Calculated properties

orthorhombic BaAg2ZnAl (Imm2) by DFT-r2SCAN => reflectance at 450 nm 64 %, reflectance at 550 nm 65 %, reflectance at 633 nm 70 %, reflectance at 650 nm 70 %
hexagonal BaMnO3 (P63mc) by r2SCAN+U => atomic volume 13.7 Å³ per atom; vs lab value: BaMnO3 (P63/mmc): volume = 13.03 Å³/atom (diffraction)
monoclinic FePaOsO6 (C2/c) by r2SCAN+U => size of the spin moment per iron atom with spin-orbit interaction included 3.41 Bohr magnetons, size of the spin moment per osmium atom with spin-orbit interaction included 1.19 Bohr magnetons, total spin moment M_spin with spin–orbit coupling (SOC) 1.10 μB per formula unit
orthorhombic Cs2K2TeSe (Imma) by SOGGA11 (remark: doubtful: it relaxed to a cell whose proportions differ from the given one's by over 8%) => atomic volume 54.2 Å³ per atom